According to HSE, CsYIn2I4Br2 (space group P1) (+1% uniaxial strain along [001]) has a computed minimum direct band gap of 3.092 eV.
At the HSE level, the lithium beryllium silicide Li2BeSi (space group F-43m, no. 216) shows a computed minimum direct band gap of 1.422 eV.
According to HSE, NaLiTa2S4 (space group P-3m1) (-1.5% biaxial strain in the (0001) plane) has a computed minimum direct band gap of 2.109 eV, an elastic strain energy of 5.765 meV per atom and an average in-plane stress (σ_xx + σ_yy)/2 (tensile > 0) of -3.811 GPa.
According to r²SCAN+D3(BJ), Lu2CCl2 (space group R-3m) has a computed minimum direct band gap of 1.336 eV.
According to DD-r²SCANH, NaLiRaSnSe4 (space group I-4) (-2.4% biaxial strain in the (001) plane, other dimensions held) has a computed minimum direct band gap of 3.516 eV and a 50th-percentile optical transition energy of 7.093 eV.
According to vdW-DF, a (001)-oriented BTO surface (space group P21/m, no. 11) (d_slab = 18.9 Å) has a computed minimum direct band gap of 3.835 eV. Experiment gives bulk BaTiO3 (P4mm) a smallest direct gap of 3.05 eV (298 K, optical absorption).
According to HSEsol, GeP4S7 (space group P-3m1, no. 164) has a computed minimum direct band gap of 0.542 eV.
According to mTASK, Au2Al2Se3Te (space group C2) (at 6 GPa) has a computed minimum direct band gap of 2.309 eV.
According to WC, K2SiAsP (space group Ima2, no. 46) (-1.6% [001] uniaxial strain) has a computed minimum direct band gap of 1.534 eV.
According to DD-r²SCANH, mercury tetraborate (space group Cmcm, no. 63) has a computed minimum direct band gap of 6.400 eV.
According to HSE06+D3, pentacene (space group P-1, no. 2) has a computed minimum direct band gap of 1.273 eV. As measured, C22H14 (P-1) has an optical gap of 1.84 eV (single crystal, 20 K, transmission EELS).
According to r²SCAN, CaGeF6 (space group Fm-3m, no. 225) has a computed minimum direct band gap of 7.367 eV.